DFT results

ScGaN2 in P3m1 by HSE06 => calculated smallest direct gap 3.358 eV
cubic Co1 P1 Te1 in P2<sub>1</sub>3 by MGGAC => calculated smallest direct gap 1.154 eV
LiInSe2 in P-4m2, on the lattice of LiGaSe2 by r²SCAN50 => calculated smallest direct gap 5.187 eV; vs experiment: unstrained LiInSe2 (Pna21): band gap 2.85 eV
monoclinic At1 Ca1 H1 O1(010) in C2/m, t<sub>film</sub> = 8.3 Å by PBEsol => calculated smallest direct gap 3.300 eV
tetragonal Cd3 Hg2 S3 Te2 in I-4m2 by HSE06 => calculated smallest direct gap 0.750 eV
monoclinic Cr1 O12 W3 in Cm, biaxial ε<sub>∥</sub> = +1%, (001) plane by PBEsol => calculated smallest direct gap 1.272 eV
orthorhombic As2 Ba1 Cd1 Sr1(010) in Cmc2<sub>1</sub>, t<sub>film</sub> = 8.7 Å by GW (G₀W₀@r²SCAN) => calculated smallest direct gap 1.579 eV
rhombohedral Bi4 Cd1 Ga4 S1(010) in R3m, t<sub>film</sub> = 8.9 Å by HSE06 => calculated smallest direct gap 0.987 eV
tetragonal O3 Pb1 Sn1 in I4/mcm, biaxial ε<sub>∥</sub> = -0.75%, (001) plane by rMS-RPBEl => calculated smallest direct gap 2.273 eV; vs experiment: unstrained O3 Pb1 Sn1 (Fd-3m): band gap 2.8 eV (powder, UV-vis diffuse reflectance)
HgZn3S2Se2 in Amm2 by GW (G₀W₀@r²SCAN) => calculated smallest direct gap 1.591 eV
BaAg2S2 in P-3m1 by LDA => calculated smallest direct gap 0.759 eV
trigonal B1 Ga1 P2(11-20) in P3m1, t<sub>film</sub> = 8.7 Å by HSE06 => calculated smallest direct gap 1.803 eV
SiCN2 in Pmn21 by HSE06 => calculated smallest direct gap 3.659 eV
monoclinic Bi2 O7 Si2 in C2/m, biaxial ε<sub>∥</sub> = -0.5%, (001) plane by DD-r²SCANH => calculated smallest direct gap 4.432 eV
rhombohedral Pb5 S2 Se2 Te1 in R3m by B3LYP+SOC => calculated smallest direct gap 0.489 eV
trigonal F6 Na2 Zr1 in P-31m by LDA+U => calculated smallest direct gap 6.992 eV
rhombohedral Br3 Sc1 in R-3, sheet, 3 layers thick by HSE12 => calculated smallest direct gap 4.843 eV; vs experiment: bulk Br3 Sc1 (R-3): optical gap 3.5 eV (p to d band edge, approximate, optical absorption)
C2HgN2S2 in C2/m, at 1 GPa by optPBE-vdW => calculated smallest direct gap 2.115 eV
rhombohedral Cd1 Mg2 Se5 Zn2 in R3m, +1.5% equibiaxial strain in (0001), other strain components zero by DD-r²SCANH => calculated smallest direct gap 2.699 eV
trigonal Hf1 Pt1 S6 Sn1 in P3m1, fixed HfSnPtSe<sub>6</sub> cell by HSE06+D3(BJ) => calculated smallest direct gap 2.040 eV
tetragonal As2 Ga5 Sb3 in I-4m2, uniaxially strained by +2.4% along [110] by evGW0@r²SCAN => calculated smallest direct gap 0.823 eV
rhombohedral B2 Ba2 O6 Sr1 in R-3m by HSE06 => calculated smallest direct gap 5.214 eV
monoclinic Ga2 S1 Te1 in C2/m, sheet, thickness 1 layer by HSE06+D3 => calculated smallest direct gap 2.200 eV
cubic Al2 Mn1 V1 in F-43m by HISS => calculated smallest direct gap 0.606 eV, hole mass (harmonic mean over directions) 0.447 m_e
triclinic C<sub>26</sub>H<sub>26</sub>Br<sub>2</sub>N<sub>2</sub>Se<sub>3</sub> in P-1 by OFR2 => calculated smallest direct gap 0.891 eV
Ga2Sc3N5 in C2/m by MS1 => calculated smallest direct gap 1.937 eV
Ga4PAsSb2 in P3m1 by HSE06 => calculated smallest direct gap 0.173 eV
AgZnInTe3 in Cm, (010) surface, 6.7 Å film by vdW-DF3-opt1 => calculated smallest direct gap 1.097 eV
Sr2CaS3 in P-3m1 by evGW0@r²SCAN => calculated smallest direct gap 5.193 eV
monoclinic Al7 As3 P2 Sb2 in Cm by LDA => calculated smallest direct gap 0.652 eV
triclinic B1 Li1 Mg1 O3 in P-1 by r2SCAN => calculated smallest direct gap 5.783 eV
rhombohedral Hg3 Mg2 Te7 Zn2 in R3m by revPBE0 => calculated smallest direct gap 1.670 eV